Computed values

* BaCdSn$_{2}$O$_{6}$ (R32): HSE06 V/N 13.2 Å3/atom
* CsTh2(PO4)3 (C2/c): HSE06 high-frequency relative permittivity 3.09, optical index n 1.76, birefringence 0.051, sub-gap reflectivity R 0.075, electronic polarizability volume 24.5 Å³ per formula unit
* film of cubic TaN (100) on PtGeSe (010): r2SCAN+rVV10 with HSE06 band edges (remark: this method failed a lab check: a barrier's change between two metals on one substrate) electron injection barrier 0.44 eV, hole injection barrier 0.46 eV
* Cs3Sb2I9 (P-3m1): B3LYP calculated band gap 2.67 eV; vs experiment: band gap = 1.95 eV (layered polymorph, powder, UV-vis reflectance)